{"compound": "Mg7Be8PbSn16P32", "space_group": "P-4", "method": "r2SCANh", "net magnetization [μ_B/atom]": 0.0}
{"compound": "amorphous Si51Y25La18Zr6 oxynitride with 20% N", "method": "r²SCAN", "remark": "a learned potential made the glass", "low-frequency dielectric constant": 13.6}
{"compound": "diamond-cubic Ge", "space_group": "Fd-3m", "expt.": "highest zone-centre phonon 300 cm⁻¹ (at room temperature, by Raman spectroscopy, on intrinsic Ge)", "method": "optB88-vdW", "remark": "without LO-TO splitting", "ω_max(Γ) [cm^-1]": 272}
{"compound": "Mg3FePd12", "space_group": "P4/mmm", "method": "r²SCAN", "local magnetic moment on Fe [μ_B]": 3.54}
{"compound": "CaGd2O4", "space_group": "Cmcm", "method": "r2SCAN shifted to the HSE06 gap", "refractive index at 589 nm for light polarized along a": 2.04, "refractive index n along [010] at λ = 589 nm": 2.02, "c-axis refractive index at 589 nm": 1.96}
{"compound": "diamond cubic Si", "space_group": "Fd-3m", "system": "Al_{Si}-P_{Si}", "method": "HSE06", "E_b for Fermi level at the valence band maximum (> 0 is attractive) [eV]": 0.88, "E_b for Fermi level in the middle of the gap (> 0 is attractive) [eV]": 0.88, "E_b for Fermi level at the conduction band minimum (> 0 is attractive) [eV]": 0.88, "E_b for neutral pair from neutral constituents (> 0 is attractive) [eV]": 2.03}
{"compound": "MgAlSi", "space_group": "P4/nmm", "method": "r²SCAN", "volume-normalized absorption cross section of a small nanosphere in water (400–700 nm) [μm²/μm³]": 10, "volume-normalized absorption cross section of a small nanosphere in water (700–1350 nm) [μm²/μm³]": 3.8}
{"compound": "AlCu", "space_group": "P6/mmm", "system": "uniaxially strained by +1.2% along [1-100]", "method": "WC", "DOS near E_F (about ±0.2 eV) [states/eV per atom]": 0.308}
{"compound": "C6H15N3OP2", "space_group": "P-3", "method": "r2SCAN+rVV10", "O 2p orbital occupancy per atom": 5.0, "DOS-weighted average of E − E_VBM over occupied O 2p states [eV]": -3.33, "N 2p orbital occupancy per atom": 3.6, "DOS-weighted average of E − E_VBM over occupied N 2p states [eV]": -4.16}
{"compound": "CrTiSiC3", "space_group": "P3m1", "system": "in the unit cell of WTiSiC3", "method": "vdW-DF2", "DOS near E_F (about ±0.2 eV) [states/eV per atom]": 0.291, "spin polarisation near the Fermi level [%]": 61.35, "maximum local spin moment [μ_B]": 2.000}
{"compound": "BaIn2Si2", "space_group": "Cmcm", "method": "r²SCAN", "mean ε2 over 800–2500 nm (interband only, no Drude term)": 11}
{"compound": "Sn3(PO4)F3", "space_group": "R3", "method": "r²SCAN", "average net Bader charge per Sn atom [e]": 1.55, "average net Bader charge per P atom [e]": 3.87, "average net Bader charge per O atom [e]": -1.53, "average net Bader charge per F atom [e]": -0.80}